First-principles data

Ni2Pd5Cu (I4/mmm) by DFT (r2SCAN) -> distance to the convex hull 93 meV atom⁻¹, cohesion energy 4.17 eV per atom, total DOS at the Fermi energy 0.71 per eV per atom, unenhanced Sommerfeld coefficient γ 13.44 mJ/(mol K²), theoretical density 10.75 g/cm3
Nb12SnGe3 (Fm-3) by r²SCAN, harmonic -> r2SCAN first phonon gap ω_top/ω_bottom (no gap = 1) 1, zero-point energy (r2SCAN) 27.5 meV atom⁻¹, S_vib(298 K, r2SCAN) 563 J/(mol K)
V12RhPt3 (Pmmm) by DFT (r2SCAN) -> distance to the convex hull 3 meV atom⁻¹, cohesion energy 5.37 eV per atom, total DOS at the Fermi energy 1.06 per eV per atom, unenhanced Sommerfeld coefficient γ 39.8 mJ/(mol K²), theoretical density 9.88 g/cm3, formation energy per atom including spin-orbit coupling -0.466 eV per atom
FeIrO5 (P-1) by r²SCAN+U -> distance to the convex hull 175 meV atom⁻¹, total DOS at the Fermi energy 0.34 per eV per atom, unenhanced Sommerfeld coefficient γ 5.67 mJ/(mol K²), theoretical density 6.86 g/cm3, formation energy per atom including spin-orbit coupling -0.908 eV per atom
Fe3CoN4 (P-43m), +1% biaxial strain in the (001) plane by PBEsol+DMFT -> γel 13.880 mJ/(mol K²)
Sr3Ca3Ru4O14 (P1) by DFT (r2SCAN) -> distance to the convex hull 20 meV atom⁻¹, cohesion energy 5.43 eV per atom, total DOS at the Fermi energy 0.19 per eV per atom, unenhanced Sommerfeld coefficient γ 11.0 mJ/(mol K²), theoretical density 5.55 g/cm3
Cu2Sb with Ag on 1 of 16 Cu sites and Zn on 2 of 8 Sb sites by DFT (r2SCAN) -> volume change relative to the constituent elements -7.88 %, heat of formation (ΔH_form) 0.0562 eV/atom, reaction energy for formation from competing phases 0.075 eV/atom
ZnTi4N3 (P63/mmc) by r²SCAN, harmonic -> r2SCAN first phonon gap ω_top/ω_bottom (no gap = 1) 1.32, zero-point energy (r2SCAN) 66.2 meV atom⁻¹, S_vib(298 K, r2SCAN) 148.8 J/(mol K)
SrIrPdGa2 (P4/nmm) by DFT (r2SCAN) -> distance to the convex hull 19 meV atom⁻¹, cohesion energy 4.44 eV per atom, total DOS at the Fermi energy 0.49 per eV per atom, unenhanced Sommerfeld coefficient γ 5.75 mJ/(mol K²), theoretical density 9.00 g/cm3, formation energy per atom including spin-orbit coupling -0.689 eV per atom
stannite Cu2CdSiTe4 by r²SCAN+rVV10 -> entropy of lattice vibrations at 50 K 56.0 J/(mol K), entropy of lattice vibrations at 100 K 135.2 J/(mol K), entropy of lattice vibrations at 200 K 248.0 J/(mol K), entropy of lattice vibrations at 298 K 322.4 J/(mol K), entropy of lattice vibrations at 600 K 457.6 J/(mol K), entropy of lattice vibrations at 1000 K 559.2 J/(mol K)
YCuO3 (Pbcm) by DFT (r2SCAN) -> CV at 50 K 11.5 J/(mol K), CV at 100 K 37.0 J/(mol K), CV at 200 K 75.0 J/(mol K), CV at 298 K 95.5 J/(mol K), CV at 600 K 115.5 J/(mol K), CV at 1000 K 121.5 J/(mol K)
Rh4GaGe3 (R3) by DFT (r2SCAN) -> distance to the convex hull 57 meV atom⁻¹, cohesion energy 5.07 eV per atom, total DOS at the Fermi energy 0.61 per eV per atom, unenhanced Sommerfeld coefficient γ 11.52 mJ/(mol K²), theoretical density 10.15 g/cm3
ScMn3Ni8 (P3m1) by DFT (r2SCAN) -> distance to the convex hull 48 meV atom⁻¹, cohesion energy 4.50 eV per atom, total DOS at the Fermi energy 1.00 per eV per atom, unenhanced Sommerfeld coefficient γ 28.2 mJ/(mol K²), theoretical density 7.60 g/cm3
bulk NiBi3 by DFT (r2SCAN) -> volume change relative to the constituent elements -8.64 %, heat of formation (ΔH_form) 10.00 kJ/mol, reaction energy for formation from competing phases 10.0 kJ/mol
Ga4SbAs3 (P-43m) by r²SCAN+rVV10 -> CV at 50 K 58.4 J/(mol K), CV at 100 K 121.6 J/(mol K), CV at 200 K 172.8 J/(mol K), CV at 298 K 186.4 J/(mol K), CV at 600 K 196.0 J/(mol K), CV at 1000 K 198.4 J/(mol K)
GdHg (Pm-3m) by DFT (r2SCAN) -> distance to the convex hull 0.0 meV atom⁻¹, cohesion energy 2.79 eV per atom, total DOS at the Fermi energy 0.66 per eV per atom, unenhanced Sommerfeld coefficient γ 3.14 mJ/(mol K²), theoretical density 11.45 g/cm3, formation energy per atom including spin-orbit coupling -0.609 eV per atom
Ni2CuZn5 (I4/mmm) by DFT (r2SCAN) -> distance to the convex hull 35 meV atom⁻¹, cohesion energy 2.73 eV per atom, total DOS at the Fermi energy 0.39 per eV per atom, unenhanced Sommerfeld coefficient γ 7.36 mJ/(mol K²), theoretical density 8.58 g/cm3
WRu4 (I4/m) by PBEsol+DMFT -> γel 14.605 mJ/(mol K²)
Cd2SiS4 (Pnma), temperature: 300 by self-consistent phonons (a learned potential corrected by r²SCAN+rVV10, on DFT's structure as the potential relaxed it when warm) -> vibrational entropy at room temperature from SCPH with an r2SCAN-corrected machine-learning potential 217.0 J/(mol K), dynamical stabilization temperature (SCPH, r2SCAN-corrected potential) 0.0 K, degree of anharmonicity σ at room temperature from SCPH with a machine-learned potential corrected to r2SCAN, neglecting zero-point vibrations 0.23
C5H6O6U (P21/c) by r²SCAN+rVV10 -> entropy of lattice vibrations at 50 K 32 J/(mol K), entropy of lattice vibrations at 100 K 83 J/(mol K), entropy of lattice vibrations at 200 K 171 J/(mol K), entropy of lattice vibrations at 298 K 243 J/(mol K), entropy of lattice vibrations at 600 K 419 J/(mol K), entropy of lattice vibrations at 1000 K 590 J/(mol K)
CdGeAs2 (P-4m2) by DFT (r2SCAN) -> softest optical mode frequency at q = 0 (negative if unstable) 48.71 cm-1, direction-averaged CLTE at room temperature 6.523 ppm/K, mode-averaged Grüneisen parameter at room temperature 0.761, Cp (300 K) 95.36 J/(mol K), standard entropy at 298.15 K 151.28 J/(mol K) [observed: CdGeAs2 (I-42d): heat capacity = 96 J/(mol K), standard entropy = 164.1 J/(mol K)]
Nd6C3F2 (C2/m), element: F by r²SCAN, harmonic, at constant volume -> lattice specific heat at 298 K in the harmonic approximation (r2SCAN) 249 J/(mol K)
Ni4Ir (I4/m) by DFT (r2SCAN) -> distance to the convex hull 13 meV atom⁻¹, cohesion energy 5.14 eV per atom, total DOS at the Fermi energy 1.25 per eV per atom, unenhanced Sommerfeld coefficient γ 14.70 mJ/(mol K²), theoretical density 12.43 g/cm3, formation energy per atom including spin-orbit coupling 0.000 eV per atom
NaSr3SbO6 (R-3c) by DFT (r2SCAN) -> CV at 50 K 40 J/(mol K), CV at 100 K 108 J/(mol K), CV at 200 K 189 J/(mol K), CV at 298 K 227 J/(mol K), CV at 600 K 261 J/(mol K), CV at 1000 K 270 J/(mol K)
W2MoCrN4 (P-6) by PBEsol+DMFT -> γel 16.248 mJ/(mol K²)
ZnInGaTe4 (I-4) by r²SCAN+rVV10 -> CV at 50 K 80.5 J/(mol K), CV at 100 K 133.0 J/(mol K), CV at 200 K 161.7 J/(mol K), CV at 298 K 168.7 J/(mol K), CV at 600 K 172.9 J/(mol K), CV at 1000 K 174.3 J/(mol K)
cubic NiP2 (Pa-3) by DFT (r2SCAN) -> Cp at room temperature 62.7 J/(mol K), specific heat (300 K) 0.521 J g⁻¹ K⁻¹, electronic contribution to the heat capacity 0.3 J/(mol K) [observed: heat capacity = 66.96 J/(mol K) (cubic pyrite type, ceramic, 303.64 K, calorimetry with 4He cooling)]
VRh3 (Pm-3m) by PBEsol+DMFT -> γel 6.408 mJ/(mol K²)
LaYRh4Si4 (P4/mmm) by DFT (r2SCAN) -> distance to the convex hull 1 meV atom⁻¹, cohesion energy 6.01 eV per atom, total DOS at the Fermi energy 0.46 per eV per atom, unenhanced Sommerfeld coefficient γ 10.8 mJ/(mol K²), theoretical density 7.37 g/cm3
VMn2Si (P4/mmm) by PBEsol+DMFT -> γel 13.904 mJ/(mol K²)
Ag3Zn6Al (P21/m) by DFT (r2SCAN) -> distance to the convex hull 18 meV atom⁻¹, cohesion energy 2.13 eV per atom, total DOS at the Fermi energy 0.24 per eV per atom, unenhanced Sommerfeld coefficient γ 5.6 mJ/(mol K²), theoretical density 8.15 g/cm3
Pa4PuO10 (R-3m) by DFT (r2SCAN) -> distance to the convex hull 12 meV atom⁻¹, cohesion energy 7.66 eV per atom, total DOS at the Fermi energy 0.43 per eV per atom, unenhanced Sommerfeld coefficient γ 15.2 mJ/(mol K²), theoretical density 10.79 g/cm3, formation energy per atom including spin-orbit coupling -3.864 eV per atom